First-principles data

Within r2SCAN+rVV10, CsCaSb (space group P4/nmm, No. 129) is found to have an atomic volume of 42.6 Å^3/atom. Within PET-OMAD-S (machine-learned potential), SnSiO$_{4}$ (space group I4$_{1}$md, No. 109) is found to have an elastic Debye temperature θ$_{D}$ of 632.2 K. Measurements on LiBr (rock salt, Fm-3m) at ambient pressure find a density of 3.47 g/cm³ (295 K, X-ray density). Measurements on LiBr (rock-salt, Fm-3m) at ambient pressure find a = 5.5 Å (powder X-ray diffraction). B1 lithium bromide (P = 10 GPa) was studied in DFT-PBEsol, where its a equals 5.036 Å, its density ρ equals 4.516 g cm⁻³, its mean nearest-neighbour distance equals 2.518 Å, its shortest center-to-vertex distance in the Li coordination polyhedron equals 2.518 Å, its longest Li–neighbour distance in the first coordination sphere equals 2.518 Å and its ΔV/V equals -19.33 %. In the lab, KO3Br (R3m) shows a volume of 16.95 Å³/atom (diffraction). Within DFT-PBEsol, KO$_{3}$Br (space group R3m, No. 160) is found to have an atomic volume of 16.6 Å^3/atom. RbY2SbSe2 (space group P-3m1) was studied in DFT-r2SCAN, where its density ρ equals 4.90 g cm⁻³, its energy above the convex hull of competing phases equals 14 meV/atom and its cohesive energy per atom equals 4.57 eV per atom. orthorhombic SmFe2SiC (space group Cmcm, No. 63) was studied in DFT-PBE (remark: 4f moments left out), where its largest local moment equals 0.69 μB, its magnetisation μ$_{0M}$ equals 0.00 T, its spin polarization ratio at the Fermi energy (absolute value) equals 0.0 % and its energy of the lowest non-ferromagnetic order relative to the ferromagnetic state equals -6 meV per magnetic atom. Rb$_{2}$PtC$_{4}$ (space group P$\bar{3}$m1, No. 164) was studied in DFT-HSE06, where its computed band-gap energy equals 1.88 eV. Li$_{4}$PdO$_{4}$ (space group C2/m, No. 12) (without spin polarization) was studied in DFT-r2SCAN, where its computed direct band gap equals 2.00 eV. PaO$_{2}$F (space group Pnma, No. 62) was studied in DFT-r2SCAN, where its bulk modulus equals 166 GPa. Within r2SCAN+rVV10, TiSBr (space group Pmmn, No. 59) is found to have a largest local moment of 0.52 μB, a magnetisation μ$_{0M}$ of 0.00 T, a spin polarization ratio at the Fermi energy (absolute value) of 0.0 % and an energy of the lowest non-ferromagnetic order relative to the ferromagnetic state of -12 meV per magnetic atom. Cd$_{2}$MnNiO$_{4}$ (space group P3m1, No. 156) (SL with (m, n) = (1, 1)) was studied in rSCAN (remark: not the ground state), where its computed band-gap energy equals 0.00 eV. Mn2ThO6 (space group P-31m) (double counting: following, kelvin: 600) was studied in PBEsol+DMFT at 600 K, paramagnetic, where its DMFT band gap in the paramagnetic phase equals 2.5 eV, its largest PM-state long-lived site magnetic moment along one axis calculated with DMFT equals 2.9 μB and its maximum DMFT instantaneous local moment √⟨m_z²⟩ equals 3.13 μB.